Experiment gives MgTiO3 (R-3) a standard entropy of 74.6 J/(mol K) (geikelite, 298.15 K), a heat capacity of 91.88 J/(mol K) (298 K) and a highest zone-centre phonon of 714 cm⁻¹ (powder, 293 K, Raman spectroscopy). We ran harmonic phonons in HSE06 (as a correction to r2SCAN's) on ilmenite-type MgTiO3 and found that its vibrational contribution to the entropy at T = 298 K at the HSE06 level is 73.5 J/(mol K), its HSE06 harmonic constant-volume heat capacity C_V at 298 K is 90.5 J/(mol K), its ω_upper/ω_lower of the lowest phonon gap (HSE06, 1 if none) is 1, its maximum HSE06 phonon frequency at Γ (no NAC) is 727 cm^-1, its HSE06 imaginary soft-mode frequency (most negative value, 0 if none) is 0 cm^-1 and its HSE06 frequency of the softest zone-centre optic mode (negative when imaginary) is 224 cm^-1.
When orthorhombic BaGeO3 is calculated with harmonic phonons in HSE06 (as a correction to r2SCAN's), the vibrational contribution to the entropy at T = 298 K at the HSE06 level is 126.5 J/(mol K), the HSE06 harmonic constant-volume heat capacity C_V at 298 K is 97.0 J/(mol K), the ω_upper/ω_lower of the lowest phonon gap (HSE06, 1 if none) is 1.08, the maximum HSE06 phonon frequency at Γ (no NAC) is 829 cm^-1, the HSE06 imaginary soft-mode frequency (most negative value, 0 if none) is 0 cm^-1 and the HSE06 frequency of the softest zone-centre optic mode (negative when imaginary) is 40 cm^-1.
We ran harmonic phonons in HSE06 (as a correction to r2SCAN's) on AlVO4 (space group P-1) and found that its vibrational contribution to the entropy at T = 298 K at the HSE06 level is 88.2 J/(mol K), its HSE06 harmonic constant-volume heat capacity C_V at 298 K is 100.8 J/(mol K), its ω_upper/ω_lower of the lowest phonon gap (HSE06, 1 if none) is 1.03, its maximum HSE06 phonon frequency at Γ (no NAC) is 1090 cm^-1, its HSE06 imaginary soft-mode frequency (most negative value, 0 if none) is 0 cm^-1 and its HSE06 frequency of the softest zone-centre optic mode (negative when imaginary) is 104 cm^-1.
In the lab, DyFeO3 (Pnma) shows a highest zone-centre phonon of 639 cm⁻¹ (orthorhombic perovskite, Pnma setting, Raman measurement quoted from earlier work). When DyFeO3 orthoferrite is calculated with harmonic phonons in HSE06 (as a correction to r2SCAN's, with PBEsol+U's Born charges), the vibrational contribution to the entropy at T = 298 K at the HSE06 level is 102.0 J/(mol K), the HSE06 harmonic constant-volume heat capacity C_V at 298 K is 99.0 J/(mol K), the ω_upper/ω_lower of the lowest phonon gap (HSE06, 1 if none) is 1.05, the maximum HSE06 phonon frequency at Γ (no NAC) is 668 cm^-1, the HSE06 imaginary soft-mode frequency (most negative value, 0 if none) is 0 cm^-1 and the HSE06 frequency of the softest zone-centre optic mode (negative when imaginary) is 79 cm^-1.
We ran harmonic phonons in HSE06 (as a correction to r2SCAN's) on CuInTeS (space group I212121) and found that its vibrational contribution to the entropy at T = 298 K at the HSE06 level is 155.6 J/(mol K), its HSE06 harmonic constant-volume heat capacity C_V at 298 K is 94.8 J/(mol K), its ω_upper/ω_lower of the lowest phonon gap (HSE06, 1 if none) is 1.15, its maximum HSE06 phonon frequency at Γ (no NAC) is 285 cm^-1, its HSE06 imaginary soft-mode frequency (most negative value, 0 if none) is 0 cm^-1 and its HSE06 frequency of the softest zone-centre optic mode (negative when imaginary) is 58 cm^-1.
When wurtzstannite Cu2ZnGeS4 is calculated with harmonic phonons in HSE06 (as a correction to r2SCAN's), the vibrational contribution to the entropy at T = 298 K at the HSE06 level is 240.0 J/(mol K), the HSE06 harmonic constant-volume heat capacity C_V at 298 K is 180.0 J/(mol K), the ω_upper/ω_lower of the lowest phonon gap (HSE06, 1 if none) is 1.29, the maximum HSE06 phonon frequency at Γ (no NAC) is 400 cm^-1, the HSE06 imaginary soft-mode frequency (most negative value, 0 if none) is 0 cm^-1 and the HSE06 frequency of the softest zone-centre optic mode (negative when imaginary) is 63 cm^-1.
When ZnSn(BO3)2 (space group R-3) is calculated with harmonic phonons in HSE06 (as a correction to r2SCAN's), the vibrational contribution to the entropy at T = 298 K at the HSE06 level is 144 J/(mol K), the HSE06 harmonic constant-volume heat capacity C_V at 298 K is 155 J/(mol K), the ω_upper/ω_lower of the lowest phonon gap (HSE06, 1 if none) is 1.3, the maximum HSE06 phonon frequency at Γ (no NAC) is 1262 cm^-1, the HSE06 imaginary soft-mode frequency (most negative value, 0 if none) is 0 cm^-1 and the HSE06 frequency of the softest zone-centre optic mode (negative when imaginary) is 163 cm^-1.
When BiZrO4 (space group P-1) is calculated with harmonic phonons in HSE06 (as a correction to r2SCAN's), the vibrational contribution to the entropy at T = 298 K at the HSE06 level is 128.4 J/(mol K), the HSE06 harmonic constant-volume heat capacity C_V at 298 K is 118.2 J/(mol K), the ω_upper/ω_lower of the lowest phonon gap (HSE06, 1 if none) is 1.02, the maximum HSE06 phonon frequency at Γ (no NAC) is 738 cm^-1, the HSE06 imaginary soft-mode frequency (most negative value, 0 if none) is 0 cm^-1 and the HSE06 frequency of the softest zone-centre optic mode (negative when imaginary) is 59 cm^-1.
We ran harmonic phonons in HSE06 (as a correction to r2SCAN's) on stillwellite-type BaBAsO5 and found that its vibrational contribution to the entropy at T = 298 K at the HSE06 level is 151.2 J/(mol K), its HSE06 harmonic constant-volume heat capacity C_V at 298 K is 132.0 J/(mol K), its ω_upper/ω_lower of the lowest phonon gap (HSE06, 1 if none) is 1.02, its maximum HSE06 phonon frequency at Γ (no NAC) is 1133 cm^-1, its HSE06 imaginary soft-mode frequency (most negative value, 0 if none) is 0 cm^-1 and its HSE06 frequency of the softest zone-centre optic mode (negative when imaginary) is 64 cm^-1.
When dolomite-type SrSn(BO3)2 is calculated with harmonic phonons in HSE06 (as a correction to r2SCAN's), the vibrational contribution to the entropy at T = 298 K at the HSE06 level is 164 J/(mol K), the HSE06 harmonic constant-volume heat capacity C_V at 298 K is 159 J/(mol K), the ω_upper/ω_lower of the lowest phonon gap (HSE06, 1 if none) is 1.21, the maximum HSE06 phonon frequency at Γ (no NAC) is 1261 cm^-1, the HSE06 imaginary soft-mode frequency (most negative value, 0 if none) is 0 cm^-1 and the HSE06 frequency of the softest zone-centre optic mode (negative when imaginary) is 120 cm^-1.
We ran harmonic phonons in HSE06 (as a correction to r2SCAN's, with PBEsol+U's Born charges) on MnGa2O4 (space group Fd-3m) and found that its vibrational contribution to the entropy at T = 298 K at the HSE06 level is 123.9 J/(mol K), its HSE06 harmonic constant-volume heat capacity C_V at 298 K is 133.0 J/(mol K), its ω_upper/ω_lower of the lowest phonon gap (HSE06, 1 if none) is 1.06, its maximum HSE06 phonon frequency at Γ (no NAC) is 712 cm^-1, its HSE06 imaginary soft-mode frequency (most negative value, 0 if none) is 0 cm^-1 and its HSE06 frequency of the softest zone-centre optic mode (negative when imaginary) is 138 cm^-1.
We ran harmonic phonons in HSE06 (as a correction to r2SCAN's) on Ag2MgGeO4 (space group I-4) and found that its vibrational contribution to the entropy at T = 298 K at the HSE06 level is 212.8 J/(mol K), its HSE06 harmonic constant-volume heat capacity C_V at 298 K is 157.6 J/(mol K), its ω_upper/ω_lower of the lowest phonon gap (HSE06, 1 if none) is 1.02, its maximum HSE06 phonon frequency at Γ (no NAC) is 780 cm^-1, its HSE06 imaginary soft-mode frequency (most negative value, 0 if none) is 0 cm^-1 and its HSE06 frequency of the softest zone-centre optic mode (negative when imaginary) is 51 cm^-1.
Measurements on Al2SiO5 (Pnnm) find a standard entropy of 22.3 cal/(mol K) (andalusite, 298 K) and a heat capacity of 122.7 J/(mol K) (andalusite, single crystal, 298 K). When andalusite (Al2SiO5) is calculated with harmonic phonons in HSE06 (as a correction to r2SCAN's), the vibrational contribution to the entropy at T = 298 K at the HSE06 level is 92.8 J/(mol K), the HSE06 harmonic constant-volume heat capacity C_V at 298 K is 121.6 J/(mol K), the ω_upper/ω_lower of the lowest phonon gap (HSE06, 1 if none) is 1.03, the maximum HSE06 phonon frequency at Γ (no NAC) is 1122 cm^-1, the HSE06 imaginary soft-mode frequency (most negative value, 0 if none) is 0 cm^-1 and the HSE06 frequency of the softest zone-centre optic mode (negative when imaginary) is 102 cm^-1.
When Ga2Si2O7 (space group P21/c) is calculated with harmonic phonons in HSE06 (as a correction to r2SCAN's), the vibrational contribution to the entropy at T = 298 K at the HSE06 level is 164 J/(mol K), the HSE06 harmonic constant-volume heat capacity C_V at 298 K is 178 J/(mol K), the ω_upper/ω_lower of the lowest phonon gap (HSE06, 1 if none) is 1.04, the maximum HSE06 phonon frequency at Γ (no NAC) is 1198 cm^-1, the HSE06 imaginary soft-mode frequency (most negative value, 0 if none) is 0 cm^-1 and the HSE06 frequency of the softest zone-centre optic mode (negative when imaginary) is 101 cm^-1.
When BaGa2B2O7 (space group Cmcm) is calculated with harmonic phonons in HSE06 (as a correction to r2SCAN's), the vibrational contribution to the entropy at T = 298 K at the HSE06 level is 217 J/(mol K), the HSE06 harmonic constant-volume heat capacity C_V at 298 K is 197 J/(mol K), the ω_upper/ω_lower of the lowest phonon gap (HSE06, 1 if none) is 1.02, the maximum HSE06 phonon frequency at Γ (no NAC) is 1407 cm^-1, the HSE06 imaginary soft-mode frequency (most negative value, 0 if none) is 0 cm^-1 and the HSE06 frequency of the softest zone-centre optic mode (negative when imaginary) is 62 cm^-1.
We ran harmonic phonons in HSE06 (with PBEsol+U's Born charges) on Mg2VO4 (space group I41/amd) and found that its vibrational contribution to the entropy at T = 298 K at the HSE06 level is 104.3 J/(mol K), its HSE06 harmonic constant-volume heat capacity C_V at 298 K is 127.4 J/(mol K), its ω_upper/ω_lower of the lowest phonon gap (HSE06, 1 if none) is 1.03, its maximum HSE06 phonon frequency at Γ (no NAC) is 797 cm^-1, its HSE06 imaginary soft-mode frequency (most negative value, 0 if none) is 0 cm^-1 and its HSE06 frequency of the softest zone-centre optic mode (negative when imaginary) is 198 cm^-1.
We ran harmonic phonons in HSE06 (with PBEsol+U's Born charges) on MgFeGe2O6 (space group C2/c) and found that its vibrational contribution to the entropy at T = 298 K at the HSE06 level is 172 J/(mol K), its HSE06 harmonic constant-volume heat capacity C_V at 298 K is 182 J/(mol K), its ω_upper/ω_lower of the lowest phonon gap (HSE06, 1 if none) is 1.04, its maximum HSE06 phonon frequency at Γ (no NAC) is 849 cm^-1, its HSE06 imaginary soft-mode frequency (most negative value, 0 if none) is 0 cm^-1 and its HSE06 frequency of the softest zone-centre optic mode (negative when imaginary) is 111 cm^-1.
We ran HSE06, harmonic on Ta2Ru4ZnSn (space group R-3m) and found that its vibrational contribution to the entropy at T = 298 K at the HSE06 level is 240.8 J/(mol K), its ω_upper/ω_lower of the lowest phonon gap (HSE06, 1 if none) is 1, its maximum HSE06 phonon frequency at Γ (no NAC) is 249 cm^-1, its HSE06 imaginary soft-mode frequency (most negative value, 0 if none) is 0 cm^-1, its HSE06 frequency of the softest zone-centre optic mode (negative when imaginary) is 116 cm^-1 and its HSE06 mean phonon frequency ⟨ω⟩ is 182 cm^-1.
As measured, Rb2O (Fm-3m) has a heat capacity of 74 J/(mol K) (298.15 K). When antifluorite Rb2O (space group Fm-3m) is calculated with harmonic phonons in HSE06 (as a correction to r2SCAN's), the vibrational contribution to the entropy at T = 298 K at the HSE06 level is 130.8 J/(mol K), the HSE06 harmonic constant-volume heat capacity C_V at 298 K is 72.3 J/(mol K), the ω_upper/ω_lower of the lowest phonon gap (HSE06, 1 if none) is 1, the maximum HSE06 phonon frequency at Γ (no NAC) is 166 cm^-1, the HSE06 imaginary soft-mode frequency (most negative value, 0 if none) is 0 cm^-1 and the HSE06 frequency of the softest zone-centre optic mode (negative when imaginary) is 105 cm^-1.
Experimentally, BiNbO4 (Pnna) has a highest zone-centre phonon of 894 cm⁻¹ (powder, Raman scattering at room temperature). Experimentally, BiNbO4 (phase not stated) has a standard entropy of 147.9 J/(mol K) (298.15 K, low-temperature heat capacity) and a heat capacity of 121.3 J/(mol K) (298.15 K). We ran harmonic phonons in HSE06 (as a correction to r2SCAN's) on bismutocolumbite (BiNbO4) and found that its vibrational contribution to the entropy at T = 298 K at the HSE06 level is 135.0 J/(mol K), its HSE06 harmonic constant-volume heat capacity C_V at 298 K is 117.0 J/(mol K), its ω_upper/ω_lower of the lowest phonon gap (HSE06, 1 if none) is 1, its maximum HSE06 phonon frequency at Γ (no NAC) is 908 cm^-1, its HSE06 imaginary soft-mode frequency (most negative value, 0 if none) is 0 cm^-1 and its HSE06 frequency of the softest zone-centre optic mode (negative when imaginary) is 32 cm^-1.
We ran harmonic phonons in HSE06 (as a correction to r2SCAN's) on Ag2CdGeS4 (space group Pmn21) and found that its vibrational contribution to the entropy at T = 298 K at the HSE06 level is 291.2 J/(mol K), its HSE06 harmonic constant-volume heat capacity C_V at 298 K is 183.2 J/(mol K), its ω_upper/ω_lower of the lowest phonon gap (HSE06, 1 if none) is 1.18, its maximum HSE06 phonon frequency at Γ (no NAC) is 394 cm^-1, its HSE06 imaginary soft-mode frequency (most negative value, 0 if none) is 0 cm^-1 and its HSE06 frequency of the softest zone-centre optic mode (negative when imaginary) is 34 cm^-1.
In experiments on MgGa2O4 (alloy, Fd-3m), the highest zone-centre phonon is 744 cm⁻¹ (Raman). We ran harmonic phonons in HSE06 (as a correction to r2SCAN's) on inverse spinel MgGa2O4 (space group Imma) and found that its vibrational contribution to the entropy at T = 298 K at the HSE06 level is 106.4 J/(mol K), its HSE06 harmonic constant-volume heat capacity C_V at 298 K is 126.7 J/(mol K), its ω_upper/ω_lower of the lowest phonon gap (HSE06, 1 if none) is 1, its maximum HSE06 phonon frequency at Γ (no NAC) is 741 cm^-1, its HSE06 imaginary soft-mode frequency (most negative value, 0 if none) is 0 cm^-1 and its HSE06 frequency of the softest zone-centre optic mode (negative when imaginary) is 146 cm^-1.
We ran harmonic phonons in HSE06 (as a correction to r2SCAN's) on Nowotny–Juza LiZnAs and found that its vibrational contribution to the entropy at T = 298 K at the HSE06 level is 88.8 J/(mol K), its HSE06 harmonic constant-volume heat capacity C_V at 298 K is 68.1 J/(mol K), its ω_upper/ω_lower of the lowest phonon gap (HSE06, 1 if none) is 1.04, its maximum HSE06 phonon frequency at Γ (no NAC) is 326 cm^-1, its HSE06 imaginary soft-mode frequency (most negative value, 0 if none) is 0 cm^-1 and its HSE06 frequency of the softest zone-centre optic mode (negative when imaginary) is 180 cm^-1.
When sinhalite (MgAlBO4) is calculated with harmonic phonons in HSE06 (as a correction to r2SCAN's), the vibrational contribution to the entropy at T = 298 K at the HSE06 level is 71.4 J/(mol K), the HSE06 harmonic constant-volume heat capacity C_V at 298 K is 102.9 J/(mol K), the ω_upper/ω_lower of the lowest phonon gap (HSE06, 1 if none) is 1.05, the maximum HSE06 phonon frequency at Γ (no NAC) is 1102 cm^-1, the HSE06 imaginary soft-mode frequency (most negative value, 0 if none) is 0 cm^-1 and the HSE06 frequency of the softest zone-centre optic mode (negative when imaginary) is 134 cm^-1.
We ran harmonic phonons in HSE06 (as a correction to r2SCAN's) on Ag2ZnSiTe2S2 (space group C2) and found that its vibrational contribution to the entropy at T = 298 K at the HSE06 level is 309.6 J/(mol K), its HSE06 harmonic constant-volume heat capacity C_V at 298 K is 184.8 J/(mol K), its ω_upper/ω_lower of the lowest phonon gap (HSE06, 1 if none) is 1.07, its maximum HSE06 phonon frequency at Γ (no NAC) is 496 cm^-1, its HSE06 imaginary soft-mode frequency (most negative value, 0 if none) is 0 cm^-1 and its HSE06 frequency of the softest zone-centre optic mode (negative when imaginary) is 45 cm^-1.
Experimentally, Li2O (Fm-3m) has a standard entropy of 37.6 J/(mol K) (298 K) and a heat capacity of 53.7 J/(mol K) (298 K). Experimentally, Li2O (antifluorite, Fm-3m) has a highest zone-centre phonon of 520 cm⁻¹ (powder, Raman spectroscopy). We ran harmonic phonons in HSE06 (as a correction to r2SCAN's) on Li2O (space group Pnma) and found that its vibrational contribution to the entropy at T = 298 K at the HSE06 level is 41.4 J/(mol K), its HSE06 harmonic constant-volume heat capacity C_V at 298 K is 53.1 J/(mol K), its ω_upper/ω_lower of the lowest phonon gap (HSE06, 1 if none) is 1, its maximum HSE06 phonon frequency at Γ (no NAC) is 688 cm^-1, its HSE06 imaginary soft-mode frequency (most negative value, 0 if none) is 0 cm^-1 and its HSE06 frequency of the softest zone-centre optic mode (negative when imaginary) is 156 cm^-1.
As measured, V5O9 (P-1) has a standard entropy of 258.74 J/(mol K) (298 K). When Magnéli phase V5O9 (space group P-1) is calculated with harmonic phonons in HSE06 (with PBEsol+U's Born charges), the vibrational contribution to the entropy at T = 298 K at the HSE06 level is 210 J/(mol K), the HSE06 harmonic constant-volume heat capacity C_V at 298 K is 252 J/(mol K), the ω_upper/ω_lower of the lowest phonon gap (HSE06, 1 if none) is 1, the maximum HSE06 phonon frequency at Γ (no NAC) is 862 cm^-1, the HSE06 imaginary soft-mode frequency (most negative value, 0 if none) is 0 cm^-1 and the HSE06 frequency of the softest zone-centre optic mode (negative when imaginary) is 153 cm^-1.
When SrGe(BO3)2 (space group R-3) is calculated with harmonic phonons in HSE06 (as a correction to r2SCAN's), the vibrational contribution to the entropy at T = 298 K at the HSE06 level is 147 J/(mol K), the HSE06 harmonic constant-volume heat capacity C_V at 298 K is 154 J/(mol K), the ω_upper/ω_lower of the lowest phonon gap (HSE06, 1 if none) is 1.08, the maximum HSE06 phonon frequency at Γ (no NAC) is 1264 cm^-1, the HSE06 imaginary soft-mode frequency (most negative value, 0 if none) is 0 cm^-1 and the HSE06 frequency of the softest zone-centre optic mode (negative when imaginary) is 128 cm^-1.
We ran harmonic phonons in HSE06 (as a correction to r2SCAN's) on calcite-type GaBO3 (space group R-3c) and found that its vibrational contribution to the entropy at T = 298 K at the HSE06 level is 61.5 J/(mol K), its HSE06 harmonic constant-volume heat capacity C_V at 298 K is 75.0 J/(mol K), its ω_upper/ω_lower of the lowest phonon gap (HSE06, 1 if none) is 1.21, its maximum HSE06 phonon frequency at Γ (no NAC) is 1271 cm^-1, its HSE06 imaginary soft-mode frequency (most negative value, 0 if none) is 0 cm^-1 and its HSE06 frequency of the softest zone-centre optic mode (negative when imaginary) is 220 cm^-1.
We ran harmonic phonons in HSE06 (as a correction to r2SCAN's) on Mg2ZnO3 (space group P-3m1) and found that its vibrational contribution to the entropy at T = 298 K at the HSE06 level is 100.2 J/(mol K), its HSE06 harmonic constant-volume heat capacity C_V at 298 K is 115.8 J/(mol K), its ω_upper/ω_lower of the lowest phonon gap (HSE06, 1 if none) is 1, its maximum HSE06 phonon frequency at Γ (no NAC) is 640 cm^-1, its HSE06 imaginary soft-mode frequency (most negative value, 0 if none) is 0 cm^-1 and its HSE06 frequency of the softest zone-centre optic mode (negative when imaginary) is 143 cm^-1.
We ran harmonic phonons in HSE06 (as a correction to r2SCAN's) on Zn2SnSiAs4 (space group I-4) and found that its vibrational contribution to the entropy at T = 298 K at the HSE06 level is 261.6 J/(mol K), its HSE06 harmonic constant-volume heat capacity C_V at 298 K is 184.0 J/(mol K), its ω_upper/ω_lower of the lowest phonon gap (HSE06, 1 if none) is 1.47, its maximum HSE06 phonon frequency at Γ (no NAC) is 386 cm^-1, its HSE06 imaginary soft-mode frequency (most negative value, 0 if none) is 0 cm^-1 and its HSE06 frequency of the softest zone-centre optic mode (negative when imaginary) is 72 cm^-1.
When pyrochlore La2Zr2O7 is calculated with harmonic phonons in HSE06 (as a correction to r2SCAN's), the vibrational contribution to the entropy at T = 298 K at the HSE06 level is 245 J/(mol K), the HSE06 harmonic constant-volume heat capacity C_V at 298 K is 221 J/(mol K), the ω_upper/ω_lower of the lowest phonon gap (HSE06, 1 if none) is 1.17, the maximum HSE06 phonon frequency at Γ (no NAC) is 747 cm^-1, the HSE06 imaginary soft-mode frequency (most negative value, 0 if none) is 0 cm^-1 and the HSE06 frequency of the softest zone-centre optic mode (negative when imaginary) is 47 cm^-1.